Simulation summary

At the r²SCAN+rVV10 level, KCdAs (P4/nmm) shows a shear modulus μ of 18 GPa and a Young's modulus E of 46 GPa.
According to r2SCAN, the (10-1) surface of NaPTeO5 (P-1) (ending in Na over O) has a γ_surf of 0.40 J m⁻².
At the r²SCAN+U level, IrPtNiO6 (P-31c, #163) shows a partial DOS of Ni 3d states at E_F per eV and Ni atom of 0.026, a partial DOS of Pt 5d states at E_F per eV and Pt atom of 0.21, a partial DOS of Ir 5d states at E_F per eV and Ir atom of 0.20 and a partial DOS of O 2p states at E_F per eV and O atom of 0.12.
At the r2SCAN level, a CoSi/InAs(001) stack shows an interfacial energy per unit area (γ_int) of 1.60 J m⁻².
According to LAK, Bi2Mg2LiK (P4mm, #99) has a m_e* of 0.07 m_e.
According to r2SCAN, PdSi on Ga2AsSb(110) has an interfacial energy per unit area (γ_int) of 0.58 J m⁻².
At the r²SCAN + spin-orbit coupling level, C18H26K2N2O4S4 (P-1, #2) shows a valence-band spin splitting of 0.00 meV, a valence-band spin-splitting strength α_v of 0.00 eV Å, a conduction-band spin splitting of 0.00 meV and a conduction-band spin-splitting coefficient α of 0.00 eV Å.
According to r2SCAN, K4UPu3O12 (Immm) has a m_e* of 2.70 m_e.
According to r²SCAN+rVV10 with HSE06 band edges, P on the S site (PS) in hafnium trisulphide (P21/m, #11) (site 2e at 0.03 0.25 0.83) has a no-phonon line energy for hole trapping by the defect in charge state -1 of 1.25 eV, an E_rel (h⁺ capture at q = -1) of 0.28 eV, an average vibrational quantum for hole capture by a center of charge -1 of 29 meV, a lower bound on the HR factor for hole capture at charge -1 of 9.4, a ΔE_b (classical, nonradiative hole capture, q = -1) of 0.87 eV and a PL peak position for radiative hole capture by the -1 charge state of 0.98 eV.
According to r²SCAN+U shifted to the HSE06 gap, ZnNiHfO4 (Imma) has an index of refraction for a-polarized light (589 nm) of 2.00, a refractive index at 589 nm for light polarized along b of 2.06 and a refractive index along the c axis at 589 nm of 2.05.
According to r²SCAN+rVV10 with HSE06 band edges, a Ti2InN(0001)/MgO(100) Schottky contact (remark: this method failed a lab check: a barrier's change between two metals on one substrate) has a Φ_Bn of 2.51 eV and a Φ_Bp of 4.18 eV.
According to a learned potential, on slabs that it relaxed and DFT didn't, Sn3GaHf5 (P63/mcm, #193) has an area-weighted surface energy of the Wulff shape (MLIP-relaxed slabs, no DFT relaxation) of 1.81 J m⁻², a Wulff area fraction of the main facet family from slabs relaxed with a machine-learning potential but not with DFT of 41.8 %, a flatness of the equilibrium crystal shape from slabs relaxed with a machine-learning potential rather than DFT of 1, a Wulff shape elongation (MLIP-relaxed slabs, no DFT relaxation) of 1.03 and a Wulff shape sphericity (MLIP-relaxed slabs, no DFT relaxation) of 0.95.
According to r2SCAN, amorphous Ga61In15Zn13Si11 oxide (remark: a learned potential made the glass) has a static dielectric constant of 10.626.
At the r2SCAN level, BNbO4 (F-43m, #216) shows a lowest Γ-point phonon frequency excluding acoustic modes (imaginary reported as negative) of -30.41 cm^-1, an ε_∞ (isotropic average) of 2.697, a n_avg (long-wavelength limit, mean over directions) of 1.642 and a birefringence Δn (n_e − n_o) of 0.000.
At the r2SCAN level, Fe4Al3Si (P4/mmm) shows a F_vib(50 K) of 50 meV per atom, a F_vib(100 K) of 49 meV per atom, a F_vib(200 K) of 39 meV per atom, a F_vib(298 K) of 21 meV per atom, a F_vib(600 K) of -75 meV per atom and a F_vib(1000 K) of -261 meV per atom.
According to HSE06+D3, SbSiTe3 (C2/m, #12) has a theoretical smallest valence-to-conduction band separation at the same k-point of 0.85 eV, a density of 5.84 g/cm^3 and an E_hull (compound itself excluded from the hull) of 6 meV per atom. In experiments on SbSiTe3 (R-3), the band gap is 0.6 eV (powder, optical absorption edge).